Computed values

Q: What does r²SCAN give for the silver indium tin sulfide Ag3In3SnS8 in R-3m?
A: The calculated min. direct gap is 0.46 eV and the bandgap calculated with spin–orbit coupling (SOC) is 0.45 eV.

Q: What does HSE06 give for Lu2MnSe4 in Fd-3m?
A: The calculated min. direct gap is 2.13 eV.

Q: What does r²SCAN give for Ag2OF in P2_1/c?
A: The calculated min. direct gap is 0.63 eV.

Q: What does r²SCAN give for SrCuZn(PO4)2 in P-1?
A: The calculated min. direct gap is 1.64 eV.

Q: What does HSE06 give for K3CrF6 in Fm-3m?
A: The calculated min. direct gap is 6.06 eV.

Q: What does HSE06 give for LaSe2F in Pm?
A: The calculated min. direct gap is 1.34 eV and the bandgap calculated with spin–orbit coupling (SOC) is 1.33 eV.

Q: What does HSE06 give for molybdenite (molybdenum disulfide) in P6_3/mmc?
A: The calculated min. direct gap is 2.11 eV.

Q: What does r2SCAN+U give for the bismuth copper palladium oxide Bi2CuPdO6 in P2_1/c?
A: The calculated min. direct gap is 0.71 eV and the bandgap calculated with spin–orbit coupling (SOC) is 0.66 eV.

Experimentally, ZrNiSn (F-43m) has a smallest direct gap of 1.0 eV (half-Heusler, single crystal, optical reflectivity with Kramers-Kronig analysis).
Task: estimate the r2SCAN0 result for half-Heusler zirconium nickel tin in F-43m (structure relaxed at the r²SCAN level).
Answer: calculated min. direct gap 2.05 eV

Q: What does HSE06 give for the hafnium zirconium oxide Hf3ZrO8 in P-1?
A: The calculated min. direct gap is 5.58 eV, the bandgap calculated with spin–orbit coupling (SOC) is 5.51 eV and the calculated minimum vertical band gap in the presence of SOC is 5.58 eV.

Task: estimate the HSE06 result for C10H16Cl4N6Pd in P-1.
Answer: calculated min. direct gap 2.48 eV and bandgap calculated with spin–orbit coupling (SOC) 2.38 eV

Q: What does HSE06 give for CdZnTe2 in R3m?
A: The calculated min. direct gap is 1.66 eV.

Task: estimate the HSE06 result for HZO in P-4m2.
Answer: calculated min. direct gap 6.04 eV and bandgap calculated with spin–orbit coupling (SOC) 5.96 eV

Task: estimate the HSE06 result for GaSbO3 in Pcca.
Answer: calculated min. direct gap 2.69 eV, bandgap calculated with spin–orbit coupling (SOC) 2.68 eV and calculated minimum vertical band gap in the presence of SOC 2.68 eV

Task: estimate the r2SCAN+rVV10 result for K3TeI7 in Cm.
Answer: calculated min. direct gap 1.94 eV and bandgap calculated with spin–orbit coupling (SOC) 1.58 eV

Task: estimate the r2SCAN+rVV10 result for the barium gold selenide BaAu2Se2 in I4_1/amd.
Answer: calculated min. direct gap 1.62 eV and bandgap calculated with spin–orbit coupling (SOC) 1.54 eV

Task: estimate the r2SCAN+rVV10 result for C16H16HgN2O8S2 in P-1.
Answer: calculated min. direct gap 2.59 eV and bandgap calculated with spin–orbit coupling (SOC) 2.55 eV

Q: What does HSE06 give for HfGeSe4 in Cmc21?
A: The calculated min. direct gap is 1.21 eV, the bandgap calculated with spin–orbit coupling (SOC) is 1.15 eV and the calculated minimum vertical band gap in the presence of SOC is 1.19 eV.

Task: estimate the HSE06 result for Zn2InGaAl2Sn2N8 in Pc.
Answer: calculated min. direct gap 2.14 eV

In the lab, CsCeCdSe3 (Cmcm) shows a band gap of 2.4 eV (orthorhombic).
Task: estimate the r2SCANh result for CsCeCdSe3 in Cmcm (on the r2SCAN+rVV10 structure).
Answer: calculated min. direct gap 2.70 eV

Task: estimate the GW (G0W0 from r2SCAN) result for RbCO2N5 in Cc.
Answer: calculated min. direct gap 6.46 eV, quasiparticle weight at the valence band maximum 0.78, Z factor at the conduction band edge 0.79, bandgap calculated with spin–orbit coupling (SOC) 6.45 eV and calculated minimum vertical band gap in the presence of SOC 6.46 eV

Q: What does HSE06 give for monoclinic BaCO3 in P21/m?
A: The calculated min. direct gap is 6.41 eV and the bandgap calculated with spin–orbit coupling (SOC) is 6.27 eV.

Task: estimate the HSE06 result for KIn5Br6 in C2/m.
Answer: calculated min. direct gap 2.17 eV and bandgap calculated with spin–orbit coupling (SOC) 2.13 eV

Q: What does HSE06 give for Na2Ca3Si3O10 in C2/c?
A: The calculated min. direct gap is 6.31 eV and the bandgap calculated with spin–orbit coupling (SOC) is 6.23 eV.

Task: estimate the HSE06 result for Na5CoF8 in Cmmm.
Answer: calculated min. direct gap 4.13 eV

Q: What does HSE06 give for the potassium zinc phosphide K2ZnP in R-3m?
A: The calculated min. direct gap is 1.85 eV.

Q: What does HSE06 give for Ba3NiGe2O8 in P-3m1?
A: The calculated min. direct gap is 5.21 eV.

Task: estimate the HSE06 result for Bi2Te3·4H2O in Cm.
Answer: calculated min. direct gap 1.70 eV

Q: What does HSE06 give for the barium uranium plutonium oxide Ba3U2PuO9 in Cm?
A: The calculated min. direct gap is 2.07 eV.

Measurements on ZnSc2S4 (Fd-3m) find an optical gap of 2.1 eV (at 300 K, by optical measurement).
Task: estimate the G0W0 from r2SCAN, plus r2SCAN's shift by spin-orbit coupling result for ZnSc2S4 thiospinel (structure relaxed at the r²SCAN level).
Answer: calculated min. direct gap 2.04 eV

Q: What does r2SCAN+rVV10 give for CsNa2SbCl6 in R3?
A: The calculated min. direct gap is 3.96 eV and the bandgap calculated with spin–orbit coupling (SOC) is 3.64 eV.

Q: What does r²SCAN give for the barium indium oxide Ba8In6O17 in C2/m?
A: The calculated min. direct gap is 0.94 eV.